With r2SCAN+rVV10, we obtain for LiGaBr4 (space group P21/c) a C_v(50 K) of 69.0 J/(mol K), a C_v(100 K) of 106.8 J/(mol K), a C_v(200 K) of 134.4 J/(mol K), a C_v(298 K) of 142.2 J/(mol K), a C_v(600 K) of 147.6 J/(mol K) and a C_v(1000 K) of 148.8 J/(mol K).
With r2SCAN meta-GGA, we obtain for CdZnO2 (space group Pmn21) a C_v(50 K) of 22.4 J/(mol K), a C_v(100 K) of 41.6 J/(mol K), a C_v(200 K) of 68.8 J/(mol K), a C_v(298 K) of 82.4 J/(mol K), a C_v(600 K) of 94.8 J/(mol K) and a C_v(1000 K) of 98.0 J/(mol K).
With r2SCAN meta-GGA, we obtain for shandite-type Ni3Sn2S2 (space group R-3m) a C_v(50 K) of 58.1 J/(mol K), a C_v(100 K) of 109.2 J/(mol K), a C_v(200 K) of 148.4 J/(mol K), a C_v(298 K) of 161.7 J/(mol K), a C_v(600 K) of 170.8 J/(mol K) and a C_v(1000 K) of 173.6 J/(mol K).
With r2SCAN meta-GGA, we obtain for Egyptian blue (CaCuSi4O10) a C_v(50 K) of 38 J/(mol K), a C_v(100 K) of 101 J/(mol K), a C_v(200 K) of 197 J/(mol K), a C_v(298 K) of 258 J/(mol K), a C_v(600 K) of 342 J/(mol K) and a C_v(1000 K) of 376 J/(mol K).
With r2SCAN+rVV10, we obtain for 1T-cobalt ditelluride (CoTe2) a C_v(50 K) of 27.3 J/(mol K), a C_v(100 K) of 52.5 J/(mol K), a C_v(200 K) of 67.8 J/(mol K), a C_v(298 K) of 71.4 J/(mol K), a C_v(600 K) of 74.1 J/(mol K) and a C_v(1000 K) of 74.4 J/(mol K). In the lab, CoTe2 (Pnnm) shows a heat capacity of 75.24 J/(mol K) (298.15 K, adiabatic-shield calorimetry).
Calculations on half-Heusler MnNiSb with r2SCAN meta-GGA yield a C_v(50 K) of 18.3 J/(mol K), a C_v(100 K) of 46.5 J/(mol K), a C_v(200 K) of 65.7 J/(mol K), a C_v(298 K) of 70.5 J/(mol K), a C_v(600 K) of 73.8 J/(mol K) and a C_v(1000 K) of 74.4 J/(mol K).
With r2SCAN meta-GGA, we obtain for triclinic Lu4Zr3O12 (space group P1) a C_v(50 K) of 61 J/(mol K), a C_v(100 K) of 156 J/(mol K), a C_v(200 K) of 298 J/(mol K), a C_v(298 K) of 370 J/(mol K), a C_v(600 K) of 443 J/(mol K) and a C_v(1000 K) of 462 J/(mol K).
Calculations on monoclinic K(H3PO4)(H2PO4) (space group P21/c) with r2SCAN meta-GGA yield a C_v(50 K) of 56 J/(mol K), a C_v(100 K) of 99 J/(mol K), a C_v(200 K) of 155 J/(mol K), a C_v(298 K) of 202 J/(mol K), a C_v(600 K) of 291 J/(mol K) and a C_v(1000 K) of 342 J/(mol K).
Calculations on xenotime erbium phosphate (ErPO4) with r2SCAN meta-GGA yield a C_v(50 K) of 13.2 J/(mol K), a C_v(100 K) of 40.2 J/(mol K), a C_v(200 K) of 76.8 J/(mol K), a C_v(298 K) of 98.4 J/(mol K), a C_v(600 K) of 129.6 J/(mol K) and a C_v(1000 K) of 141.6 J/(mol K).
With r2SCAN meta-GGA, we obtain for tetragonal YOs2Si2 (space group I4/mmm) a C_v(50 K) of 28.5 J/(mol K), a C_v(100 K) of 63.0 J/(mol K), a C_v(200 K) of 97.0 J/(mol K), a C_v(298 K) of 110.0 J/(mol K), a C_v(600 K) of 120.5 J/(mol K) and a C_v(1000 K) of 123.0 J/(mol K).
Calculations on orthorhombic Ca3In2As4 (space group Pnnm) with r2SCAN+rVV10 yield a C_v(50 K) of 76.5 J/(mol K), a C_v(100 K) of 154.8 J/(mol K), a C_v(200 K) of 202.5 J/(mol K), a C_v(298 K) of 214.2 J/(mol K), a C_v(600 K) of 222.3 J/(mol K) and a C_v(1000 K) of 223.2 J/(mol K).
With r2SCAN+rVV10, we obtain for trigonal ordered MgTe0.5Se0.5 (space group P3m1) a C_v(50 K) of 16.6 J/(mol K), a C_v(100 K) of 30.4 J/(mol K), a C_v(200 K) of 42.8 J/(mol K), a C_v(298 K) of 46.4 J/(mol K), a C_v(600 K) of 49.0 J/(mol K) and a C_v(1000 K) of 49.6 J/(mol K).
With r2SCAN meta-GGA, we obtain for Ca4NF5 (space group Immm) a C_v(50 K) of 28 J/(mol K), a C_v(100 K) of 101 J/(mol K), a C_v(200 K) of 186 J/(mol K), a C_v(298 K) of 217 J/(mol K), a C_v(600 K) of 240 J/(mol K) and a C_v(1000 K) of 246 J/(mol K).
Calculations on alpha-BeH2 (space group Ibam) with r2SCAN meta-GGA yield a C_v(50 K) of 1.2 J/(mol K), a C_v(100 K) of 6.9 J/(mol K), a C_v(200 K) of 19.2 J/(mol K), a C_v(298 K) of 28.5 J/(mol K), a C_v(600 K) of 48.0 J/(mol K) and a C_v(1000 K) of 61.2 J/(mol K).
Calculations on monoclinic Cu2HgSnTe3Se (space group Cm) with r2SCAN+rVV10 yield a C_v(50 K) of 94.4 J/(mol K), a C_v(100 K) of 155.2 J/(mol K), a C_v(200 K) of 186.4 J/(mol K), a C_v(298 K) of 193.6 J/(mol K), a C_v(600 K) of 197.6 J/(mol K) and a C_v(1000 K) of 199.2 J/(mol K).
With r2SCAN meta-GGA, we obtain for orthorhombic Sr3MnN3 (space group Cmcm) a C_v(50 K) of 35.0 J/(mol K), a C_v(100 K) of 81.9 J/(mol K), a C_v(200 K) of 127.4 J/(mol K), a C_v(298 K) of 147.0 J/(mol K), a C_v(600 K) of 165.9 J/(mol K) and a C_v(1000 K) of 171.5 J/(mol K).
Calculations on rhombohedral Sn3Te4 (space group R-3m) with r2SCAN+rVV10 yield a C_v(50 K) of 104.3 J/(mol K), a C_v(100 K) of 150.5 J/(mol K), a C_v(200 K) of 168.0 J/(mol K), a C_v(298 K) of 171.5 J/(mol K), a C_v(600 K) of 173.6 J/(mol K) and a C_v(1000 K) of 174.3 J/(mol K).
With r2SCAN meta-GGA, we obtain for Sc4RuAl3 (space group P4/mmm) a C_v(50 K) of 32.0 J/(mol K), a C_v(100 K) of 98.4 J/(mol K), a C_v(200 K) of 161.6 J/(mol K), a C_v(298 K) of 180.8 J/(mol K), a C_v(600 K) of 194.4 J/(mol K) and a C_v(1000 K) of 197.6 J/(mol K).
With r2SCAN meta-GGA, we obtain for cubic CsAlO2 (cesium aluminate) (space group Fd-3m) a C_v(50 K) of 24.4 J/(mol K), a C_v(100 K) of 42.8 J/(mol K), a C_v(200 K) of 64.0 J/(mol K), a C_v(298 K) of 76.0 J/(mol K), a C_v(600 K) of 91.2 J/(mol K) and a C_v(1000 K) of 96.4 J/(mol K).
Calculations on trigonal NiGeTeO6 (space group P-31c) with r2SCAN+U yield a C_v(50 K) of 16.2 J/(mol K), a C_v(100 K) of 52.2 J/(mol K), a C_v(200 K) of 117.0 J/(mol K), a C_v(298 K) of 157.5 J/(mol K), a C_v(600 K) of 203.4 J/(mol K) and a C_v(1000 K) of 216.0 J/(mol K).
Calculations on hexagonal Sc6NiTe2 (space group P-62m) with r2SCAN meta-GGA yield a C_v(50 K) of 67.5 J/(mol K), a C_v(100 K) of 150.3 J/(mol K), a C_v(200 K) of 200.7 J/(mol K), a C_v(298 K) of 213.3 J/(mol K), a C_v(600 K) of 221.4 J/(mol K) and a C_v(1000 K) of 223.2 J/(mol K).
With r2SCAN meta-GGA, we obtain for hexagonal MoN (molybdenum mononitride) (space group P63/mmc) a C_v(50 K) of 3.4 J/(mol K), a C_v(100 K) of 13.6 J/(mol K), a C_v(200 K) of 29.2 J/(mol K), a C_v(298 K) of 37.8 J/(mol K), a C_v(600 K) of 46.2 J/(mol K) and a C_v(1000 K) of 48.6 J/(mol K).
Calculations on tetragonal Sr2MnAsO6 (space group I4/m) with r2SCAN+U yield a C_v(50 K) of 28 J/(mol K), a C_v(100 K) of 85 J/(mol K), a C_v(200 K) of 161 J/(mol K), a C_v(298 K) of 198 J/(mol K), a C_v(600 K) of 234 J/(mol K) and a C_v(1000 K) of 244 J/(mol K).
Calculations on C2H3K2O5P (space group P21/c) with r2SCAN+rVV10 yield a C_v(50 K) of 46 J/(mol K), a C_v(100 K) of 95 J/(mol K), a C_v(200 K) of 144 J/(mol K), a C_v(298 K) of 178 J/(mol K), a C_v(600 K) of 243 J/(mol K) and a C_v(1000 K) of 281 J/(mol K).